compound, symmetry, system, functional, remark, result, expt.
Ti6BP2, "P-62m, hexagonal", -, r2SCAN, -, N(E_F) 0.29 per eV per atom, -
zinc-blende beryllium selenide, "F-43m, cubic", "temperature: 300, mass of: Be, mass: 22.2", "Boltzmann equation in r2SCAN, with Be's mass set to 22.2", -, "κ_l,avg (300 K, BTE, r2SCAN, mass of one element modified) 67.32 W/mK; largest eigenvalue of κ_lat (r2SCAN, phonon BTE, T = 300 K, one element's mass altered) 67.32 W/mK; lowest directional κ_L at room temperature (r2SCAN, phonon BTE, mass of one element altered) 67.32 W/mK; κ_lat anisotropy ratio (max/min) at room temperature from the r2SCAN phonon BTE with mass substitution on a single element 1.00; isotopically pure average lattice thermal conductivity at room temperature (r2SCAN, BTE, one element's mass changed) 79.72 W/mK; mean relative phonon linewidth at room temperature (BTE, r2SCAN, one element's mass changed) 0.37 %", -
cesium thallium iron chloride (CsTlFe2Cl6), "C2/c, monoclinic", -, r2SCAN+U+rVV10, -, energy above the convex hull 109 meV per atom; ρ 3.66 g/cc; E_form (SOC) -1.354 eV/atom, -
orthorhombic dicalcium stannide, -, -, r2SCAN, -, α_e 0.436; polaron binding energy for electrons 8.7 meV; polaron-renormalized electron effective mass 0.28 m0; Fröhlich α (holes) 0.526; E_b (hole polaron) 11 meV; polaron-renormalized hole effective mass 0.38 m0, -
TbBS3, "Pna21, orthorhombic", -, r2SCAN, -, terbium phonon band centre 97 1/cm; boron phonon band centre 624 1/cm; sulfur phonon band centre 260 1/cm, -
R-3 ZnPdF6(0001) on R-3c AlF3(0001), -, -, r2SCAN+rVV10 with HSE06 band edges, -, band offset VBM(film) − VBM(substrate) 0.50 eV; band offset CBM(film) − CBM(substrate) -6.35 eV, -
zirconium tin sulfide (ZrSnS4), "C2/m, monoclinic", -, r2SCAN+D3(BJ), -, VRH shear modulus G 21.30 GPa; E_Hill 53.23 GPa; Poisson's ratio (Voigt–Reuss–Hill average) 0.249, -
magnesium zinc selenide (MgZnSe2), "Pmc21, orthorhombic", "selenium-site fluorine, Wyckoff 2b, (x, y, z) = (0.5, 0.34, 0.87)", r2SCAN+rVV10 with HSE06 band edges, -, (+1/-1) transition level above the valence band 2.27 eV; (+1/-1) transition level below the conduction band 0.73 eV, -
K3CuSn4, Pmmn, -, r2SCAN, -, Cu–Sn nearest-neighbor distance 2.66 Å; K–Cu nearest-neighbor distance 3.40 Å, -
intermetallic Mg16Al13, "I-43m, cubic", -, r2SCAN, -, heat of formation 0.00 eV/atom, -
"cubic Si(110)/cubic SiGe(110) interface, lattice match 2", -, -, r2SCAN+rVV10 with dielectric-dependent hybrid r2SCAN band edges, this method missed its lab check, band offset VBM(film) − VBM(substrate) -0.39 eV; band offset CBM(film) − CBM(substrate) -0.29 eV, "the interface of Si with Si0.5Ge0.5: valence band offset = 0.36 eV (Si0.5Ge0.5's edge is the higher, film, strained, on unstrained Si (y = 0), error 60 meV, in situ x-ray photoemission), conduction band offset = 185 meV (Si0.5Ge0.5's edge is the higher, film, 298 K, strain-symmetrized superlattice, I-V transport)"
silver nickel ruthenium fluoride (AgNiRuF6), "P-31c, trigonal", -, r2SCAN+U, -, 300 K effective density of valence-band states N_V 9e+20 cm⁻³; energy separation to the next valence band of the same spin 0.00 eV; absolute VBM↑–VBM↓ separation 0.30 eV, -
magnesium mercury zinc selenide (Mg2HgZnSe4), "I-42m, tetragonal", missing magnesium atom, HSE06, further charges may be stable, (+4/+2) transition level above the valence band 0.01 eV; (+4/+2) transition level below the conduction band 2.12 eV; (+2/0) transition level above the valence band 0.67 eV; (+2/0) transition level below the conduction band 1.47 eV; (0/-2) transition level above the valence band 1.09 eV; (0/-2) transition level below the conduction band 1.05 eV, -
2H-silver gallium oxide, "P63/mmc, hexagonal", -, r2SCAN, -, volume 12.0 A^3/atom, "AgGaO2 (Pna21): volume = 13.59 Å³/atom (293 K, diffraction)"
zinc tungstate (ZnWO4), "P21/c, monoclinic", p-type carriers, r2SCAN + SOC, "The undoped crystal's own electrons and holes change the coefficient by 10 μV/K or more up to 10¹⁸ per cm³ at 900 K, and the second set's often at heavier doping and lower temperature too. Those values hang on the gap, and on giving electrons and holes the same relaxation time. r2SCAN usually makes a gap too narrow. HSE06 gives these bands a gap of 2.03 eV", thermopower at room temperature for a doping level of 1e+18 cm⁻³ 465 uV/K; thermopower at room temperature for a doping level of 1e+19 cm⁻³ 272 uV/K; thermopower at room temperature for a doping level of 1e+20 cm⁻³ 109 uV/K; thermopower at room temperature for a doping level of 1e+21 cm⁻³ 63 uV/K, -
intermetallic Nb6RuIr5, "C2/m, monoclinic", -, r2SCAN, -, average Bader charge of Nb 1.20 e; average Bader charge of Ru -0.80 e; average Bader charge of Ir -1.28 e, -
AlVMoO7, Pnma, at 600 K, r2SCAN, -, frequency below which phonons contribute 50% of κ_L 95 1/cm; frequency below which phonons contribute 90% of κ_L 568 1/cm, -
RbAsBr4, "Cmcm, orthorhombic", -, r2SCAN+rVV10 shifted to the HSE06 gap, -, "n (E ∥ a, λ = 589 nm) 2.48; refractive index along the b axis at 589 nm 2.41; refractive index n in the crystallographic c direction at λ = 589 nm 2.41", -
Na4Pa3UN8, R-3m, -, r2SCAN, -, magnitude of m_s(U) with SOC 0.83 μB, -
actinium phosphide (AcP), "P63/mmc, hexagonal", -, r2SCAN+rVV10, -, net magnetization 0.00 μB per atom, -
InGa3P2Sb2, "C2, monoclinic", -, PBEsol+D3(BJ), doubtful: it includes the strain energy of another functional's geometry, heat of formation -0.15 eV/atom, -
MgMn2O8, P-3m1, "sheet, 1 layer", r2SCAN+rVV10, -, cleavage energy 0.34 J/m², -
MnGa3O6, P-1, -, r2SCAN, -, ρ 5.60 g/cc; energy relative to the most stable decomposition products 16 meV per atom; atomization energy per atom 4.95 eV/atom, -
tungsten oxide tetrafluoride (WOF4), "I4, tetragonal", oxygen-site chlorine, r2SCAN+rVV10 with HSE06 band edges, further charges may be stable, free-to-bound emission linewidth at room temperature (hole capture in charge state 0) 0.63 eV, -